Calculated properties

cubic vanadium tin germanide V₆SnGe [Pm3̄, No. 200] was studied in r²SCAN, where its magnetic moment equals 0.11 μ_B/atom.

The (100) surface of PdAuAgIn [I-4m2] (10.4 Å film) was studied in PBEsol, where its surface energy per unit area equals 1.17 J/m2.

Within HSEsol, CoPtSe4 [P2/m] is found to have a N(E) within ~0.4 eV of E_F of 0.250 states/eV per atom.

Within r²SCAN+U, NaLiFeCl4 [Imma] is found to have a NN Fe–Cl separation of 2.34 Å, a NN Li–Cl separation of 2.58 Å and a NN Na–Cl separation of 2.72 Å.

Within r²SCAN, tetragonal intermetallic LaHfIn₆ [P4/mmm, No. 123] is found to have a B_0 of 66 GPa.

cubic lithium lutetium nickel germanide LiLuNiGe [F4̄3m, No. 216] was studied in r²SCAN, where its lowest optical phonon frequency at Γ (imaginary shown as negative) equals 160.2 1/cm.

CoRe2O8 [P-3m1] was studied in r²SCAN+U+rVV10, where its modulus of the rhenium nuclear quadrupole coupling e²Qq/h equals 154 MHz and its highest-frequency Re NQR line equals 46.1 MHz.

Within r²SCAN with HSE06 band edges, a FeAs/ZnO (101̄0) stack (remark: this method failed its lab check) is found to have a barrier height Φ_Bn of -0.06 eV and a barrier height Φ_Bp of 2.56 eV.

Within r²SCAN, WZ GaAs is found to have a mass-specific heat capacity at 300 K of 0.323 J/g·K.

Within r²SCAN, Nb5Ni [Cmmm] is found to have a V/N of 16.9 Å³ per atom. In experiments on Nb5Ni (Fd-3m), the volume is 16.44 Å³/atom (diffraction).

tetragonal YC₂ was studied in LDA, where its N(E) within ~0.2 eV of E_F equals 0.259 states/eV per atom and its Fermi-surface average of v_F equals 9.286 10⁵ m/s.

hexagonal intermetallic TaMoRu₃Pt₃ [P6̄m2, No. 187] was studied in r²SCAN+D3(BJ), where its enthalpy of formation equals -0.38 eV per atom.

Within r²SCAN, orthorhombic Eu₂SiN₃ [Cmce, No. 64] is found to have an enthalpy of formation of -1.43 eV per atom.

Within r²SCAN, cubic Ca₆Sn₂NH [Fm3̄m, No. 225] (at 600 kelvin) is found to have a 50% thermal conductivity accumulation frequency of 61 1/cm and a 90% thermal conductivity accumulation frequency of 150 1/cm.

a V₃Ir/GaP (001) stack was studied in r²SCAN, where its interfacial energy equals 0.91 J/m2.

trigonal iron gallium iridium oxide FeGaIrO₆ [P3̄1c, No. 163] (at 300 kelvin) was studied in r²SCAN+U, where its κ_L equals 6.2 W/mK, its κ_lat without phonon-isotope scattering equals 6.2 W/mK, its lattice thermal conductivity κ_L for 100 nm grains equals 4.2 W/mK, its lattice thermal diffusivity equals 2.1 mm²/s, its ρc_v equals 2.98 MJ/(m³ K) and its heat-capacity-weighted anharmonic linewidth-to-frequency ratio in percent equals 1.8.